Task: estimate the a hybrid's calculation of manganese's light (HSE06 ΔSCF on r²SCAN+U's structure, scaled to measurement) result for RbCdF3 (I4/mcm).
Answer: Mn²⁺ emission energy 2.24 eV